Computed values

Formula & Space group & System & Functional & Atomic volume [Å³ per atom] & measured \\
\hline
CaMo$_{3}$N$_{5}$ & Pma2 & spin-paired calculation & r²SCAN & 11.9 & - \\
HfZr8 & I4/mmm & - & r²SCAN & 23.3 & - \\
Mg$_{3}$Au$_{6}$In & P2$_{1}$/m & - & r²SCAN & 17.9 & - \\
HfSc$_{3}$Ta$_{4}$Ga$_{4}$ & I4mm & -4.5% [100] uniaxial strain & SevenNet-0 (machine-learned potential) & 19.2 & - \\
CaInO$_{2}$Cl & C2/m & - & GGA-PBEsol & 18.0 & - \\
Au$_{6}$AlP$_{3}$ & P$\bar{1}$ & - & r2SCAN+rVV10 & 18.0 & - \\
Zr6AlSn & P-6m2 & - & r²SCAN & 21.7 & - \\
CoSO4·H2O & C2/c & - & r2SCAN+U & 9.8 & volume 9.86 Å³/atom (diffraction) \\
YHf$_{2}$N$_{4}$ & I$\bar{4}$2d & - & r²SCAN & 11.6 & - \\
CePt$_{5}$ & P6/mmm & - & r2SCAN-L & 18.8 & volume 18.19 Å³/atom (diffraction) \\
CuAl$_{x}$In$_{1-x}$S$_{2}$ (x = 0.75) & I$\bar{4}$2d & random-alloy phase & r²SCAN & 19.0 & - \\
Ta$_{2}$C & P$\bar{3}$1m & - & rVV10 & 14.2 & Ta2C (P-3m1): volume 13.77 Å³/atom (293 K, diffraction) \\